{"compound": "cubic MgN2O6", "space_group": "Pa-3", "system": "hole carriers", "method": "HSE06+SOC", "remark": "The holes are so heavy that they may hop rather than move in bands, which the calculation assumes", "thermopower S with 1e+18 carriers/cm³ at 600 K [μV K⁻¹]": 956, "thermopower S with 1e+19 carriers/cm³ at 600 K [μV K⁻¹]": 758, "thermopower S with 1e+20 carriers/cm³ at 600 K [μV K⁻¹]": 560, "thermopower S with 1e+21 carriers/cm³ at 600 K [μV K⁻¹]": 361}
{"compound": "monoclinic AlIr2Sr2", "space_group": "C2/c", "method": "DFT (r2SCAN)", "interband contribution to ε_2 at 3 eV": 12, "interband contribution to ε_2 at 5 eV": 5.1}
{"compound": "monoclinic CoBaN3", "space_group": "C2/m", "method": "hybrid DFT (HSE06)", "calculated smallest direct band-gap energy E_g,dir [eV]": 2.02}
{"compound": "monoclinic TaMgLaSrO6", "space_group": "Pc", "method": "r²SCAN+rVV10", "maximum zone-center phonon frequency without the nonanalytic correction [1/cm]": 792, "dominant Raman peak position (700–1400 cm⁻¹ window) [1/cm]": 792, "Raman scattering efficiency of the strongest peak in the 700–1400 cm⁻¹ range [10⁻⁹ per cm and steradian]": 94.8, "integrated intensity of the strongest Raman peak between 700 and 1400 cm⁻¹ relative to the whole spectrum [%]": 17, "total Raman scattering efficiency in the 700–1400 cm⁻¹ range (excluding LO modes) [10⁻⁹ per cm and steradian]": 94.9}
{"compound": "CsBaAs3", "space_group": "C2/m", "method": "r²SCAN+rVV10", "energy offset between the first and second valence bands [eV]": 0.80}
{"compound": "orthorhombic RuWTa2Hf2", "space_group": "Pmm2", "system": "2 + 2 superlattice", "method": "MACE-MPA-0 (machine-learned potential)", "formation energy from the elements [eV per atom]": -0.18}
{"compound": "orthorhombic CuNiRuTa", "space_group": "Pmmm", "method": "MACE-MPA-0 (machine-learned potential)", "bulk modulus [GPa]": 239}
{"compound": "orthorhombic HfLi2Fr2Po4", "space_group": "C222", "method": "r²SCAN+rVV10", "ΔE_hull [meV per atom]": 0.0, "density [g/cm3]": 6.78, "E_form (SOC) [eV per atom]": -0.897}
{"compound": "cubic WVNbTa", "space_group": "F-43m", "system": "(1 1 0) slab, 4.5 Å film", "method": "HISS+SOC", "calculated band gap [eV]": 0.00}
{"compound": "tetragonal Ga4Co3Fe", "space_group": "P4/mmm", "method": "DFT (r2SCAN)", "log-log slope of magnetic moment versus volume": 2.43, "bulk modulus under hydrostatic loading [GPa]": 158}
{"compound": "orthorhombic PuSr2O4", "space_group": "Pbam", "method": "hybrid DFT (HSE06)", "calculated smallest direct band-gap energy E_g,dir [eV]": 3.51}
{"compound": "monoclinic TiLi2S3", "space_group": "C2/c", "method": "DFT (r2SCAN)", "density [g/cm3]": 2.66, "ΔE vs. competing phases [meV per atom]": -40, "atomisation energy per atom [eV per atom]": 4.34}
{"compound": "orthorhombic Tl2SCl6", "space_group": "Immm", "method": "DFT (r2SCAN)", "calculated band gap [eV]": 2.24}
{"compound": "monoclinic Li2CoMnP2O8", "space_group": "P2_1/m", "method": "r²SCAN+U", "average volume per atom [Å³/atom]": 10.4}
{"compound": "hexagonal Al5Mo", "space_group": "P6_322", "method": "HSE06+SOC", "intrinsic Seebeck coefficient at 300 K [μV K⁻¹]": 3, "intrinsic Seebeck coefficient at 900 K [μV K⁻¹]": 5}
{"compound": "tetragonal InRh2CoB", "space_group": "P4/mmm", "method": "DFT (r2SCAN)", "Co 3d contribution to N(E_F) in states per eV per Co atom": 0.80, "Rh 4d contribution to N(E_F) in states per eV per Rh atom": 0.45, "In 5s contribution to N(E_F) in states per eV per In atom": 0.020, "In 5p contribution to N(E_F) in states per eV per In atom": 0.086, "B 2p contribution to N(E_F) in states per eV per B atom": 0.048}
{"compound": "NaAg2ScBr6", "space_group": "R3", "method": "r²SCAN+rVV10", "formation energy from the elements [eV per atom]": -1.29}
{"compound": "Cd2SnO4", "space_group": "Pbam", "system": "holes", "method": "HSE06+SOC", "maximum power factor per unit relaxation time (PF/τ) at 300 K [×10¹⁰ W/(m K² s)]": 22, "maximum power factor per unit relaxation time (PF/τ) at 600 K [×10¹⁰ W/(m K² s)]": 37, "maximum power factor per unit relaxation time (PF/τ) at 900 K [×10¹⁰ W/(m K² s)]": 42}
{"compound": "monoclinic CoP2", "space_group": "P2_1/c", "system": "hole carriers", "method": "r²SCAN+SOC", "remark": "The undoped crystal's own electrons and holes change the coefficient by 10 μV/K or more up to 10¹⁹ per cm³ at 600 K and up to 10²⁰ at 900 K, and the second set's often at heavier doping and lower temperature too. Those values hang on the gap, and on giving electrons and holes the same relaxation time. r2SCAN usually makes a gap too narrow. HSE06 gives these bands a gap of 0.77 eV", "maximum PF/τ at 300 K with a Seebeck coefficient of at least 100 μV/K in magnitude [×10¹⁰ W/(m K² s)]": 14}
{"compound": "LiMgAs", "space_group": "F-43m", "method": "DFT (r2SCAN)", "density [g/cm3]": 3.00, "ΔE vs. competing phases [meV per atom]": 325, "atomisation energy per atom [eV per atom]": 2.62}
{"compound": "orthorhombic CdK2Te2", "space_group": "Ibam", "method": "r²SCAN+rVV10", "mean atoms-in-molecules (AIM) charge on K [e]": 0.80, "mean atoms-in-molecules (AIM) charge on Cd [e]": 0.51, "mean atoms-in-molecules (AIM) charge on Te [e]": -1.06}
{"compound": "orthorhombic HfPbO3", "space_group": "Pbam", "method": "DFT (r2SCAN)", "total (electronic + ionic) dielectric constant": 82.6, "lab value": "static permittivity = 120 (powder, dielectric measurement at room temperature)"}
{"compound": "cubic Tm2C3O9", "space_group": "I2_13", "method": "DFT (r2SCAN)", "density of states effective mass for electrons [m0]": 10, "conduction band effective density of states N_c at 300 K [cm^-3]": 7.9e+20, "energy difference between the first and second conduction bands [eV]": 0.00}
{"compound": "monoclinic CuLiCO3", "space_group": "P2_1/c", "method": "DFT (r2SCAN)", "nearest-neighbour bond length d(C–O) [angstrom]": 1.27, "nearest-neighbour bond length d(Cu–O) [angstrom]": 1.91, "nearest-neighbour bond length d(Li–O) [angstrom]": 1.92}